cubic CoCuSnTi in F-43m, no. 216 was studied in vdW-DF2, where its shear modulus (Hill average) equals 17.81 GPa, its Young's modulus (Hill average) equals 50.91 GPa, its elastic constant C11 equals 127.0 GPa, its elastic constant C12 equals 115.7 GPa, its elastic constant C44 equals 36.59 GPa and its Poisson's ratio (Hill average) equals 0.429. Within HSE06, AgPtH2Cl8 in C2/m is found to have a theoretical least direct gap of 1.23 eV and a theoretical band gap with spin-orbit coupling of 1.13 eV. Within r2SCAN, tetragonal MgSc3Zn4 in I4/mmm, no. 139 is found to have an electrons per atom (filled shells, Sc 3d) of 2.3, a band centre from the Fermi level (filled shells, Sc 3d) of -1.63 eV, an electrons per atom (filled shells, Zn 3d) of 9.9 and a band centre from the Fermi level (filled shells, Zn 3d) of -7.37 eV. Within HSE06, CuAlTe2 in I-42d is found to have a theoretical least direct gap of 2.26 eV, a theoretical band gap with spin-orbit coupling of 2.04 eV and a theoretical least direct gap with spin-orbit coupling of 2.04 eV. Experiment gives it a band gap of 2.06 eV and a band gap of 2.06 eV. Within PET-MAD-S 1.6 (machine-learned potential), Rb2PbBrI3 in Immm is found to have a highest zone-centre vibration of the computed cell of 113.0 cm⁻¹. Within r2SCAN+rVV10, Ra4TeI5 in Immm is found to have a permittivity at 633 nm (ε1) of 2.7 and a permittivity at 633 nm (ε2) of 0.33. monoclinic FSe2Tl3 in C2/c, no. 15 was studied in r2SCAN+rVV10, where its volume equals 25.5 Å³ per atom. orthorhombic AuCaLaPd in Amm2, no. 38 was studied in r2SCAN, where its width of hyperbolic range equals 0.00 eV and its mean interband ε2 from 800 to 2500 nm equals 30. Within r2SCAN, Zr2Pt2Cu2InAl in P-4m2 is found to have a volume of 16.6 Å³ per atom. Within r2SCAN, trigonal ordered Hf1.5Ti0.5InC in P3m1, no. 156 is found to have a states at Fermi level with spin-orbit coupling of 0.25 per eV per atom. tetragonal La2Pd4Sn3Zn in P-4m2, no. 115 was studied in r2SCAN, where its plasma frequency equals 3.92 eV, its rms Fermi velocity equals 4.84 ×10⁵ m/s, its resistivity times mean free path equals 16.9 ×10⁻¹⁶ Ω m², its lowest plasma frequency equals 3.33 eV, its highest plasma frequency equals 4.18 eV and its resistivity times mean free path along best axis equals 14.4 ×10⁻¹⁶ Ω m². Within r2SCAN with HSE06 band edges, a-Al2O3 covered by crystalline Mo3HfC4 (remark: a learned potential made the glass; doubtful) is found to have a hole barrier of 4.172 eV.